First-principles data

Crystal  Symmetry  Case  Method  Remark  Result  lab value
RbTaF6  R-3  -  DFT-r2SCAN  -  magnetization M 0.0 μB/atom  -
TlC₃ON₃  C2/c  -  DFT-r2SCAN  -  minimum C–N interatomic distance 1.16 angstrom; minimum O–N interatomic distance 1.26 angstrom; minimum Tl–O interatomic distance 2.74 angstrom  -
Mg₂GaPN₄  Pmn2₁  V_Mg  r2SCAN with HSE06 band edges  -  number of unpaired electrons in the +4 charge state 0.00; number of unpaired electrons in the -1 charge state 1; number of unpaired electrons in the -2 charge state 0.00  -
Ag₂TaNbO₆  P4/mmm  -  DFT-HSE06  -  calculated smallest direct band-gap energy E_g,dir 3.05 eV; calculated electronic band gap E_g with SOC included 2.77 eV; calculated SOC-corrected minimum direct gap 2.95 eV  -
K2PbBe2F8  R-3m  -  r2SCAN shifted to the HSE06 gap  -  direct optical absorption onset E_onset at 1 μm⁻¹ 7.22 eV; calculated absorption edge offset above E_g 0.10 eV; direct optical absorption onset E_onset at 10 μm⁻¹ 7.24 eV; coefficient of direct absorption for 589 nm light 0.00 per μm; η_max of an ideal 0.5 μm thick solar cell (direct transitions only) 0.0 %  -
AlPO₄  P2₁  -  DFT-r2SCAN  -  mean atomic volume 15 Å^3/atom  AlPO4 (P3121): volume 12.86 Å³/atom (diffraction)
HfZr2PdCu2Al3  Amm2  -  DFT-r2SCAN  -  real dielectric function ε_1(633 nm) 1.2; ε_2 at 633 nm 21  -
UNpIr₆  P4/mmm  -  DFT-r2SCAN  -  Drude plasma energy ħΩ_p 4.34 eV; root-mean-square Fermi velocity 4.67 ×10⁵ m/s; figure of merit ρ_0λ 13.1 ×10⁻¹⁶ Ω m²; min. plasma freq. 4.05 eV; largest principal value of ω_p 4.48 eV; ρλ product along the best axis 12.1 ×10⁻¹⁶ Ω m²  -
YZr₇  Immm  -  MACE-MPA-0 (machine-learned potential)  without LO-TO splitting  maximum zone-center phonon frequency (no LO-TO splitting) 130 cm^-1  -
WAlO₄  C2/m  +3% (100) biaxial strain  DFT-r2SCAN  -  mean atomic volume 10 Å^3/atom  unstrained WAlO4 (C2/m): volume 9.78 Å³/atom (diffraction)
Ba₂BeUS₅  Cmc2₁  -  r2SCAN+rVV10  -  ΔE_hull 40 meV atom⁻¹; E_coh per atom 5.26 eV atom⁻¹; ρ 4.95 g/cm³; formation enthalpy with spin-orbit coupling -1.964 eV atom⁻¹  -
D88 Ti₅Si₃ (0001)/cubic GaP (111)B  -  -  r2SCAN+rVV10  -  shortest interatomic distance across the interface 2.39 angstrom; interface dipole -2.52 eV  -